Na$_{2}$Mg(CO$_{3}$)$_{2}$ [R-3] by r2SCAN -> vibrational entropy at 50 K 10 J/(mol K), vibrational entropy at 100 K 47 J/(mol K), vibrational entropy at 200 K 126 J/(mol K), vibrational entropy at 298 K 191 J/(mol K), vibrational entropy at 600 K 336 J/(mol K), vibrational entropy at 1000 K 460 J/(mol K)
Cu$_{2}$VTe$_{3}$ [P2$_{1}$/m] by r2SCAN+rVV10 -> distance to the convex hull 53 meV per atom, energy of cohesion 3.72 eV per atom, Fermi-level density of states 0.36 per eV per atom, unenhanced Sommerfeld coefficient γ 5.10 mJ/(mol K²), theoretical density 6.55 g/cm³, SOC-corrected formation energy -0.263 eV per atom
MgNiCu$_{2}$ [P4/mmm] by r2SCAN -> distance to the convex hull 53 meV per atom, energy of cohesion 3.60 eV per atom, Fermi-level density of states 0.23 per eV per atom, unenhanced Sommerfeld coefficient γ 2.16 mJ/(mol K²), theoretical density 7.06 g/cm³
TbPS [Pnma] by r2SCAN -> vibrational entropy at 50 K 7.2 J/(mol K), vibrational entropy at 100 K 25.5 J/(mol K), vibrational entropy at 200 K 60.3 J/(mol K), vibrational entropy at 298 K 86.1 J/(mol K), vibrational entropy at 600 K 135.6 J/(mol K), vibrational entropy at 1000 K 173.1 J/(mol K)
PtAg$_{4}$ [C2/m] by r2SCAN -> distance to the convex hull 15 meV per atom, energy of cohesion 3.45 eV per atom, Fermi-level density of states 0.31 per eV per atom, unenhanced Sommerfeld coefficient γ 3.65 mJ/(mol K²), theoretical density 12.41 g/cm³, SOC-corrected formation energy -0.010 eV per atom
Gd2W2O9 [P-1] by r2SCAN -> vibrational entropy at 50 K 23 J/(mol K), vibrational entropy at 100 K 78 J/(mol K), vibrational entropy at 200 K 186 J/(mol K), vibrational entropy at 298 K 274 J/(mol K), vibrational entropy at 600 K 465 J/(mol K), vibrational entropy at 1000 K 623 J/(mol K) [experiment: Gd2W2O9 (P21/c): standard entropy = 361 J/(mol K) (298 K)]
CrAsSe [P213] by r2SCAN -> isochoric molar heat capacity at 50 K 15.6 J/(mol K), isochoric molar heat capacity at 100 K 42.3 J/(mol K), isochoric molar heat capacity at 200 K 63.6 J/(mol K), isochoric molar heat capacity at 298 K 69.3 J/(mol K), isochoric molar heat capacity at 600 K 73.5 J/(mol K), isochoric molar heat capacity at 1000 K 74.4 J/(mol K)
glassy Ta$_{2}$O$_{5}$-TiO$_{2}$-SiO$_{2}$ (molar ratio 57.5:26.8:15.7) by r2SCAN+rVV10 (remark: a learned potential made the glass) -> lattice vibrational entropy at room temperature 2.31 k_B per atom, vibrational zero-point energy 75.4 meV per atom
Ti$_{6}$O [Cmmm] by r2SCAN -> distance to the convex hull 22 meV per atom, energy of cohesion 5.28 eV per atom, Fermi-level density of states 0.70 per eV per atom, unenhanced Sommerfeld coefficient γ 11.62 mJ/(mol K²), theoretical density 4.81 g/cm³
Zr$_{2}$V$_{2}$C$_{3}$ [C2/m] by r2SCAN -> distance to the convex hull 4 meV per atom, energy of cohesion 7.04 eV per atom, Fermi-level density of states 0.40 per eV per atom, unenhanced Sommerfeld coefficient γ 6.51 mJ/(mol K²), theoretical density 6.12 g/cm³
CsCd$_{4}$As$_{3}$ [P4/mmm] by r2SCAN+rVV10 -> isochoric molar heat capacity at 50 K 109.6 J/(mol K), isochoric molar heat capacity at 100 K 163.2 J/(mol K), isochoric molar heat capacity at 200 K 188.8 J/(mol K), isochoric molar heat capacity at 298 K 194.4 J/(mol K), isochoric molar heat capacity at 600 K 198.4 J/(mol K), isochoric molar heat capacity at 1000 K 199.2 J/(mol K)
δ′-NbN [P6$_{3}$/mmc] by r2SCAN -> electron-phonon coupling strength 0.18, share of the total EPC constant due to the three lowest-frequency phonon branches 35 %, superconducting critical temperature T$_{c}$ 0.00 K, anisotropic superconducting transition temperature 0.00 K, renormalized Sommerfeld coefficient γ$_{0}$(1 + λ$_{ep}$) 0.96 mJ/(K² mol of formula units), N(E$_{F}$) for both spins 0.17 per eV per atom [experiment: NbN (Fm-3m): superconducting temperature = 16 K (zero field); NbN (phase not stated): electron–phonon coupling constant = 0.95 (femtosecond pump-probe reflectivity), Sommerfeld coefficient = 2.6 mJ/(mol K²) (low-temperature specific heat)]
Ti$_{6}$PdBi [Pm-3] by r2SCAN -> distance to the convex hull 18 meV per atom, energy of cohesion 4.56 eV per atom, Fermi-level density of states 0.70 per eV per atom, unenhanced Sommerfeld coefficient γ 13.12 mJ/(mol K²), theoretical density 7.25 g/cm³, SOC-corrected formation energy -0.232 eV per atom
Co3Ga2Ge [Cmmm], +1.2% shear strain between [100] and [001] by PBEsol+DMFT -> electronic specific-heat coefficient γ 33.138 mJ/(mol K²)
CaNiGa4 [Cmcm] by r2SCAN -> distance to the convex hull 42 meV per atom, energy of cohesion 3.46 eV per atom, Fermi-level density of states 0.31 per eV per atom, unenhanced Sommerfeld coefficient γ 4.38 mJ/(mol K²), theoretical density 6.10 g/cm³
Sb$_{2}$TeSe$_{2}$ [R3m] by r2SCAN+rVV10 -> isochoric molar heat capacity at 50 K 66.5 J/(mol K), isochoric molar heat capacity at 100 K 103.0 J/(mol K), isochoric molar heat capacity at 200 K 118.5 J/(mol K), isochoric molar heat capacity at 298 K 122.0 J/(mol K), isochoric molar heat capacity at 600 K 124.0 J/(mol K), isochoric molar heat capacity at 1000 K 124.5 J/(mol K)
TiSe$_{2}$ [R3m] by PBEsol+DMFT -> electronic specific-heat coefficient γ 1.464 mJ/(mol K²)
ErMn2Ge2 [I4/mmm] by r2SCAN -> distance to the convex hull 0.0 meV per atom, Fermi-level density of states 0.51 per eV per atom, unenhanced Sommerfeld coefficient γ 6.00 mJ/(mol K²), theoretical density 7.91 g/cm³, non-4f contribution to the total magnetic moment 0.00 μB per formula unit
La$_{5}$Co$_{2}$B$_{6}$ [R-3m] by r2SCAN -> distance to the convex hull 16 meV per atom, energy of cohesion 5.49 eV per atom, Fermi-level density of states 0.43 per eV per atom, unenhanced Sommerfeld coefficient γ 13.1 mJ/(mol K²), theoretical density 6.58 g/cm³
TiCo$_{4}$Ni$_{3}$ [I4/mmm], external pressure of 9 GPa by PBEsol+DMFT -> electronic specific-heat coefficient γ 101.76 mJ/(mol K²)
GaAlAs$_{2}$ [P2/m] by PBEsol -> lowest optical phonon frequency at Γ (imaginary shown as negative) 48.09 cm⁻¹, mean coefficient of linear thermal expansion at room temperature 5.589 ×10⁻⁶ K⁻¹, thermodynamic Grüneisen parameter γ$_{th}$ at room temperature 0.671, C$_{p}$(300 K) 91.52 J/(mol K), S_298.15 124.08 J/(mol K)
VMo$_{3}$S$_{7}$Se [Cm], with the lattice vectors of TaMo$_{3}$S$_{7}$Se by PBEsol+DMFT -> electronic specific-heat coefficient γ 8.30 mJ/(mol K²)
PdNi$_{2}$Al [P4/mmm], uniaxial ε_[001] = -1.5%, ε$_{⊥}$ = 0 by PBEsol+DMFT -> electronic specific-heat coefficient γ 21.228 mJ/(mol K²)
SrZrGeO$_{5}$ [C2/c] by a learned potential, harmonic, on a structure that the potential relaxed and DFT didn't -> edge ratio ν$_{high}$/ν$_{low}$ of the lowest-lying vibrational band gap predicted by an ML potential (1 for a gapless spectrum) 1.06, E$_{ZP}$ (ML potential) 67.7 meV per atom, vibrational entropy at 298 K from a machine-learning potential 164.8 J/(mol K)
CaMg2PAs [P3m1] by r2SCAN -> S_298.15 136.90 J/(mol K)
Na$_{2}$AlNiO$_{4}$ [P2/m] by PBEsol+DMFT (remark: not the ground state) -> electronic specific-heat coefficient γ 43.024 mJ/(mol K²)
NiHf [P2$_{1}$/m] by PBEsol+DMFT -> electronic specific-heat coefficient γ 3.004 mJ/(mol K²)
TlIO$_{3}$ [R3m] by r2SCAN -> vibrational entropy at 50 K 42.0 J/(mol K), vibrational entropy at 100 K 84.5 J/(mol K), vibrational entropy at 200 K 141.0 J/(mol K), vibrational entropy at 298 K 180.5 J/(mol K), vibrational entropy at 600 K 258.5 J/(mol K), vibrational entropy at 1000 K 319.5 J/(mol K) [experiment: standard entropy = 176.6 J/(mol K) (298.15 K, evaluated thermochemical data)]
BaCuSb [P6$_{3}$/mmc] by r2SCAN+rVV10 -> vibrational entropy at 50 K 21.0 J/(mol K), vibrational entropy at 100 K 56.1 J/(mol K), vibrational entropy at 200 K 102.6 J/(mol K), vibrational entropy at 298 K 131.4 J/(mol K), vibrational entropy at 600 K 183.0 J/(mol K), vibrational entropy at 1000 K 221.1 J/(mol K)
Sr$_{6}$Ca$_{2}$CoFe$_{7}$O$_{24}$ [Cmm2] by r2SCAN+U -> distance to the convex hull 27 meV per atom, Fermi-level density of states 0.10 per eV per atom, unenhanced Sommerfeld coefficient γ 9.2 mJ/(mol K²), theoretical density 5.31 g/cm³
Au$_{5}$Zn$_{4}$Bi [P4/mmm] by r2SCAN -> distance to the convex hull 59 meV per atom, energy of cohesion 2.66 eV per atom, Fermi-level density of states 0.25 per eV per atom, unenhanced Sommerfeld coefficient γ 5.9 mJ/(mol K²), theoretical density 13.92 g/cm³, SOC-corrected formation energy -0.128 eV per atom
Ca$_{3}$Mo$_{2}$O$_{7}$ [Cmc2$_{1}$] by harmonic phonons in HSE06 (with PBEsol+U's Born charges) -> vibrational entropy at 298 K (HSE06) 235 J/(mol K), HSE06 harmonic constant-volume heat capacity C$_{V}$ at 298 K 238 J/(mol K), upper-to-lower edge frequency ratio of the lowest phonon band gap (HSE06, 1 if no gap) 1.07, HSE06 highest zone-center phonon frequency without the non-analytical correction 744 cm⁻¹, largest imaginary phonon frequency (HSE06, given as negative, 0 if none) 0 cm⁻¹, lowest HSE06 optical phonon frequency at Γ (negative if imaginary) 99 cm⁻¹